{"formula": "Zr5AlSi2N", "sg": "C2/c", "xc": "a learned potential, harmonic, on a structure that the potential relaxed and DFT didn't", "ratio of the lowest phonon gap's upper edge to its lower (1 if there is no gap) by a learned potential": 1.1, "zero-point energy by a learned potential [meV per atom]": 45.1, "vibrational entropy at 298 K by a learned potential [J/(mol K)]": 229.5}
{"formula": "Al3Sc7", "sg": "Immm", "xc": "r²SCAN", "energy above hull [meV/atom]": 16, "cohesive energy [eV/atom]": 4.22, "states at Fermi level [per eV per atom]": 0.83, "unenhanced Sommerfeld coefficient [mJ/(mol K²)]": 19.6, "density [g/cm³]": 3.04}
{"formula": "ThCr2Si2-type Co2SrSi2", "xc": "PBEsol+DMFT", "electronic heat capacity coefficient γ [mJ/(mol K²)]": 5.485}
{"formula": "CoBiTeO6", "sg": "P-31c", "xc": "a learned potential, harmonic, at constant volume, without any electrons' part, on a structure that the potential relaxed and DFT didn't", "harmonic heat capacity at 298 K by a learned potential [J/(mol K)]": 162.9}
{"formula": "Nb5TaHf2", "sg": "I4/mmm", "xc": "r²SCAN", "energy above hull [meV/atom]": 57, "cohesive energy [eV/atom]": 6.55, "states at Fermi level [per eV per atom]": 1.42, "unenhanced Sommerfeld coefficient [mJ/(mol K²)]": 26.72, "density [g/cm³]": 10.92, "formation energy with spin-orbit coupling [eV/atom]": 0.051}
{"formula": "Sn14Ni3La6", "sg": "Pmm2", "xc": "r²SCAN", "energy above hull [meV/atom]": 6, "cohesive energy [eV/atom]": 4.28, "states at Fermi level [per eV per atom]": 0.38, "unenhanced Sommerfeld coefficient [mJ/(mol K²)]": 20.7, "density [g/cm³]": 7.49, "formation energy with spin-orbit coupling [eV/atom]": -0.660}
{"formula": "Tl3AuLi4", "sg": "P4/mmm", "xc": "r²SCAN", "energy above hull [meV/atom]": 0.0, "cohesive energy [eV/atom]": 2.32, "states at Fermi level [per eV per atom]": 0.31, "unenhanced Sommerfeld coefficient [mJ/(mol K²)]": 5.84, "density [g/cm³]": 9.16, "formation energy with spin-orbit coupling [eV/atom]": -0.347}
{"formula": "NiSn with Ga on 4 of 10 Sn sites", "xc": "r²SCAN", "remark": "it fails the test of stability", "volume change on forming from the elements [%]": -9.79, "heat of formation [eV/atom]": -0.2361, "energy above competing phases [eV/atom]": 0.0877}
{"formula": "Ir4Ca3Ge4", "sg": "I-43m", "xc": "r2SCAN with the coupling to phonons", "Sommerfeld coefficient γ in r2SCAN [mJ/(mol K²)]": 34.09, "lab value": "Sommerfeld coefficient = 25 mJ/(mol K²) (roughly, at low temperatures, from the heat capacity, on a polycrystal)"}
{"formula": "MoEuSr2O6", "sg": "C2/m", "xc": "r²SCAN", "energy above hull [meV/atom]": 12, "cohesive energy [eV/atom]": 5.74, "states at Fermi level [per eV per atom]": 0.30, "unenhanced Sommerfeld coefficient [mJ/(mol K²)]": 7.1, "density [g/cm³]": 5.98}
{"formula": "Th3B2N3", "sg": "Cmmm", "xc": "r²SCAN", "energy above hull [meV/atom]": 21, "cohesive energy [eV/atom]": 6.99, "states at Fermi level [per eV per atom]": 0.32, "unenhanced Sommerfeld coefficient [mJ/(mol K²)]": 6.08, "density [g/cm³]": 10.88, "formation energy with spin-orbit coupling [eV/atom]": -1.413}
{"formula": "Zn2Au3Ti", "sg": "P4/mmm", "xc": "PBEsol+DMFT", "electronic heat capacity coefficient γ [mJ/(mol K²)]": 14.634}
{"formula": "W3Nb", "sg": "Immm", "xc": "PBEsol+DMFT", "electronic heat capacity coefficient γ [mJ/(mol K²)]": 3.544}
{"formula": "PdBa", "sg": "Cmcm", "xc": "r²SCAN", "isochoric heat capacity (50 K) [J/(mol K)]": 34.6, "isochoric heat capacity (100 K) [J/(mol K)]": 45.2, "isochoric heat capacity (200 K) [J/(mol K)]": 48.6, "isochoric heat capacity (298 K) [J/(mol K)]": 49.4, "isochoric heat capacity (600 K) [J/(mol K)]": 49.8, "isochoric heat capacity (1000 K) [J/(mol K)]": 49.8}
{"formula": "NiHf3O", "sg": "Cmcm", "xc": "PBEsol+DMFT", "electronic heat capacity coefficient γ [mJ/(mol K²)]": 9.130}
{"formula": "Zn5Mg2", "sg": "Ibam", "xc": "r²SCAN", "energy above hull [meV/atom]": 73, "cohesive energy [eV/atom]": 1.61, "states at Fermi level [per eV per atom]": 0.25, "unenhanced Sommerfeld coefficient [mJ/(mol K²)]": 4.06, "density [g/cm³]": 5.51}